r2SCAN meta-GGA run on Hf3Au4Al2 (space group C2/m) finished: nearest neighbours (Au–Al) = 2.55 Å, nearest neighbours (Hf–Au) = 2.94 Å, nearest neighbours (Hf–Al) = 2.97 Å
r2SCAN meta-GGA run on MgZn2Te3 (space group Imm2) finished: shear modulus = 20 GPa, Young's modulus = 52 GPa
r2SCAN meta-GGA run on CuMg2V2O8 (space group P21/c) finished: electron density of states mass = 4.0 m_e, effective density of conduction states at 300 K = 2e+20 per cm³, distance to the next conduction band of its spin = 0.03 eV, distance to the conduction bottom of the other spin = 1.53 eV, hole mass = 22 m_e, hole density of states mass = 16 m_e
r2SCAN meta-GGA run on Sr2Pt2Ge (space group Fdd2) finished: width of hyperbolic range = 0.00 eV, mean interband ε2 from 800 to 2500 nm = 31
r2SCAN+rVV10 run on tetragonal Pd4Se(110) on top of cubic PoO2(110) (remark: this method failed a lab check: work of separation) finished: work of separation = 1.25 J/m²
r2SCAN+rVV10 run on CaY6Se8 (space group Fm-3m) finished: absorption of a small sphere in water (400 to 700 nm) = 9.9 μm²/μm³, absorption of a small sphere in water (700 to 1350 nm) = 32 μm²/μm³
r2SCAN+rVV10 with HSE06 band edges run on Ba13Sn8Si6As22 (space group I-42m), C at the As position (C_As), 8g site at (0.19, 0, 0.5), under growth conditions most favorable to the defect (remark: further charges may be stable) finished: formation energy with Fermi level in mid gap = 2.61 eV
r2SCAN with spin–orbit coupling run on Ba6Hf5S16 (space group I4/mmm) finished: valence spin splitting = 0.00 meV, valence spin splitting coefficient α = 0.00 eV Å, conduction spin splitting = 0.00 meV, conduction spin splitting coefficient α = 0.00 eV Å
HSE06 hybrid DFT run on rutile GeO2 (space group P42/mnm), As on Ge's site next to N on O's site finished: net spin moment (charge +1) = 1 μB, net spin moment (charge 0) = 0 μB
r2SCAN meta-GGA run on Ca2AsPO7 (space group Cm) finished: strongest Raman line = 840 cm-1, strongest Raman line percent of area = 13, strongest Raman line efficiency = 27 ×10⁻⁹ per cm per sr, total Raman efficiency = 200 ×10⁻⁹ per cm per sr, mean electronic permittivity = 2.77
r2SCAN meta-GGA run on ScAg4Zn5 (space group P4/mmm) finished: hydrostatic bulk modulus = 99.2 GPa
r2SCAN+rVV10 run on CaLaTeSe (space group R3m) finished: permittivity at 633 nm (ε1) = 2.4, permittivity at 633 nm (ε2) = 2.0
r2SCAN+rVV10 run on Fr2LiCmI6 (space group Fm-3m) finished: volume = 43.0 Å³ per atom
r2SCAN+U run on K2PbCu(NO2)6 (space group Fmmm) finished: nearest neighbours (N–O) = 1.24 Å, nearest neighbours (Cu–N) = 2.04 Å, nearest neighbours (Pb–O) = 2.75 Å, nearest neighbours (K–O) = 3.06 Å
r2SCAN meta-GGA run on Sr3In2GeSi (space group Imm2) (remark: metallic, and in good metals electrons carry most of the heat) finished: bulk over shear modulus = 1.43, longitudinal sound speed = 4.17 km/s, transverse sound speed = 2.51 km/s, mean sound speed = 2.78 km/s, Debye temperature = 265 K, minimum lattice thermal conductivity = 0.52 W/(m K)
DFT (PBEsol) run on Be2Sn2PAs3 (space group C2), (001)-plane biaxial strain: +3%, cell clamped out of plane finished: calculated band gap = 0.59 eV
r2SCAN+rVV10 run on CaAgSeI (space group R-3m) finished: energy above hull = 20 meV/atom, cohesive energy = 3.69 eV/atom, density = 5.07 g/cm³, formation energy with spin-orbit coupling = -1.295 eV/atom
r2SCAN+rVV10 run on Rb2Hg3I8 (space group Cm) finished: energy above hull = 2 meV/atom, cohesive energy = 1.96 eV/atom, density = 5.29 g/cm³, formation energy with spin-orbit coupling = -0.764 eV/atom
r2SCAN+rVV10 run on Re(0001) in contact with BiOCl(001) (remark: this method failed a lab check: a work of adhesion's change between two substrates) finished: work of separation = 0.50 J/m², work of adhesion (at most twice the metal's surface energy) = 0.50 J/m², contact angle = 148 degrees
MACE-MPA-0 (machine-learned potential) run on FeGe3 (space group P-1) finished: bulk modulus = 72 GPa
r2SCAN+rVV10 run on Ba2Sn2S5 (space group C2/m) finished: states at the Fermi level = 0.045 per eV per atom
r2SCAN+rVV10 run on C15H6BrNO3 (space group P-1) finished: mean Bader charge (C) = 0.24 e, mean Bader charge (H) = 0.20 e, mean Bader charge (O) = -1.18 e, mean Bader charge (N) = -1.28 e, mean Bader charge (Br) = -0.02 e
r2SCAN+U shifted to the HSE06 gap run on RbLiUBr6 (space group P-31c) finished: onset of direct absorption at 1 per μm = 3.15 eV, calculated onset above band gap = 0.01 eV, onset of direct absorption at 10 per μm = 4.05 eV, direct absorption at 589 nm = 0.00 per μm, efficiency of an ideal solar cell 0.5 μm thick by direct absorption = 0.8 %
DD-RSH-CAM+SOC run on Mg2CdZnO4 (space group P-4m2) finished: calculated band gap = 4.45 eV
r2SCAN+DMFT at 600 K with a fixed double counting run on MnGaAl3 (space group Imma) (remark: with mostly assumed scattering) finished: paramagnet's electronic thermal conductivity at 600 K by DMFT = 11.3 W/(m K)
r2SCAN meta-GGA run on Y3CoNi2Al3 (space group P-62m), (21-31) surface, no spin finished: surface energy = 1.51 J/m²
LAK, Reuss's bound, as under hydrostatic pressure run on rhombohedral Bi2Te3 finished: bulk modulus = 19 GPa [expt.: bulk modulus 32.5 GPa (alpha, rhombohedral tetradymite)]
r2SCAN meta-GGA run on Hf4CAs2N (space group P-3m1) (remark: metallic, and in good metals electrons carry most of the heat) finished: bulk over shear modulus = 1.52, longitudinal sound speed = 5.41 km/s, transverse sound speed = 3.20 km/s, mean sound speed = 3.54 km/s, Debye temperature = 423 K, minimum lattice thermal conductivity = 1.1 W/(m K)
HSE06 with spin–orbit coupling run on SrSn3Se4 (space group Pm), positive charge carriers (holes) finished: Seebeck coefficient at 600 K (doping 1e+18 per cm³) = 462 μV/K, Seebeck coefficient at 600 K (doping 1e+19 per cm³) = 268 μV/K, Seebeck coefficient at 600 K (doping 1e+20 per cm³) = 101 μV/K
r2SCAN+rVV10 run on YBi2 (space group I4/mcm) finished: permittivity at 633 nm (ε1) = 2.2, permittivity at 633 nm (ε2) = 16
r2SCAN+U run on BaSr4Fe5O15 (space group P4/mmm) finished: mean Bader charge (Ba) = 1.58 e, mean Bader charge (Sr) = 1.64 e, mean Bader charge (Fe) = 1.96 e, mean Bader charge (O) = -1.19 e
r2SCAN meta-GGA run on Cu3Mg2SbO6 (space group R-3c) finished: formation energy = -1.70 eV per atom